DFT results

crystal  space group  case  theory  theoretical band-gap energy [eV]  experimental value
PbSn(BO3)2  R-3  -  G0W0 with spin-orbit coupling  5.6  -
tetragonal CaTiO3  I4/mcm  +0.75% shear strain between [100] and [001]  DFT-HSE06  3.8  CaTiO3 (Pnma): band gap 3.4 eV (n-type)
Ba2AtBr3  P-4m2  -  r2SCAN+rVV10  4.1  -
C18H12CuS12  P-1, no. 2  ε_biax = +0.75% in the (010) plane  HSE06+D3(BJ)  0.0  -
HgScAu2Si2  P-6m2, no. 187  +4.5% (0001) biaxial strain, out-of-plane dimension fixed  WC  0.0  -
Ti8InSb2  C2/m, no. 12  -  DFT-r2SCAN  0.0  -
SrGd2O4  Pnma, no. 62  -  DFT-HSE06  5.1  -
RhO2  R-3m, no. 166  -  DFT-r2SCAN  0.0  -
ZrTeHI  R3m, no. 160  -  HSE06+D3(BJ)  1.7  -
K2ThCu2S4  C2/m, no. 12  ε_biax = +1% in the (100) plane  CAM-B3LYP+SOC  4.9  unstrained K2ThCu2S4 (C2/m): band gap 2.17 eV (optical measurement)
Te3Se  C2/m, no. 12  -  DFT-HSE06  0.0  -
Nb6MoNi  I4/mmm, no. 139  -  DFT-r2SCAN  0.0  -
CdBi2S4  R-3m  -  HSE06+D3(BJ)  1.4  -
Ge2OF4  Cc  -  DFT-HSE06  5.2  -
CsK2BiO4  I-42m, no. 121  under 5 GPa  DD-RSH-CAM  5.6  -
KAt  Fm-3m, no. 225  -  DFT-PBEsol  2.9  -
CdMnPoO6  P-31c, no. 163  -  DFT-r2SCAN  1.2  -
Mg2CdTeSe2  P21, no. 4  -  r2SCAN+D3(BJ)-ATM  2.5  -
Gd3Si2O6Cl5  C2/m, no. 12  -  DFT-HSE06  6.2  -
MoAgNi2  I4/mmm, no. 139  -  DFT-PBEsol  0.0  -
C  Fd-3m  +3.38% shear strain between [001] and [110]  N12  4.3  unstrained C (diamond, Fd-3m): band gap 5.5 eV
Zn2GeTe4  I-4, no. 82  -  DFT-HSE06  1.1  -
Y2Ni3Ga4Al  P-4m2, no. 115  -  DFT-r2SCAN  0.0  -
Ga0.75Mo0.25N  P63mc  random alloy  DFT-HSE06  1.0  -
NaSn2IBr4  C2/m  -  DFT-HSE06  2.9  -
Cu3ZnF8  P1  -  DFT-HSE06  4.3  -
YZnSn2  P4/nmm, no. 129  [100] axis strained uniaxially by +2.4%  DFT-r2SCAN  0.0  -
C4H10Bi  P21/c, no. 14  -  DFT-HSE06  3.2  -
La2ZnN2  I4/mmm, no. 139  -  DFT-HSE06  0.0  -
In3AsSb2  P3m1, no. 156  -  TASK  0.0  -
TiZrSSe3  Pm  -  rev-vdW-DF2  0.0  -
Cu3AsS4  Pmn21  -  DFT-HSE06  0.9  band gap 1.28 eV (enargite)